Calculated properties

Dy2Ti2O7 (Fd-3m) was studied in r²SCAN, where its atomic volume equals 12 A^3/atom.

Ca6 Cd3 In2 Mg1 (I4mm) was studied in SevenNet-l3i5 (machine-learned potential), where its atomic volume equals 29 A^3/atom.

Ir1 Mn8 Nb3 (P3m1) was studied in r²SCAN, where its atomic volume equals 14 A^3/atom.

Within r²SCAN, N12 Sc7 Ti4 (P-1) is found to have an atomic volume of 11 A^3/atom.

Ti3 V1 (Fm-3m) was studied in r²SCAN, where its atomic volume equals 17 A^3/atom.

Within r²SCAN, Ni1 Si3 Sr1 (I4mm) is found to have an atomic volume of 17 A^3/atom.

Within MACE-MPA-0 (machine-learned potential), Al1 Ni1 W2 (Pmm2) is found to have an atomic volume of 14 A^3/atom.

Within MACE-MPA-0 (machine-learned potential), Rh5 Ta1 (Cmmm) is found to have an atomic volume of 15 A^3/atom.

MnNiRhGe (I-4m2) was studied in r²SCAN, where its atomic volume equals 13 A^3/atom.

Ga2 K1 Rh1 (P4/nmm) was studied in r2SCAN+rVV10, where its atomic volume equals 27 A^3/atom.

Within r²SCAN, InNbS2 (P-6m2) is found to have an atomic volume of 20 A^3/atom.

Within PET-OMAD-S+D3(BJ) (machine-learned potential), S (Pnnm) is found to have an atomic volume of 22 A^3/atom. As measured, it has a volume of 26.05 Å³/atom (diffraction).

Al2 S4 Zn1 (R32) was studied in r²SCAN, where its atomic volume equals 27 A^3/atom. Experimentally, Al2 S4 Zn1 (Fd-3m) has a volume of 17.88 Å³/atom (diffraction).

ordered Sn0.25Si0.75 (P-4m2) was studied in r²SCAN, where its atomic volume equals 23 A^3/atom.

Within LDA, Ga2AlNP2 (Imm2) (-2% biaxial strain in the (001) plane) is found to have an atomic volume of 16 A^3/atom.

LaHf (Pm-3m) was studied in HSEsol, where its atomic volume equals 28 A^3/atom.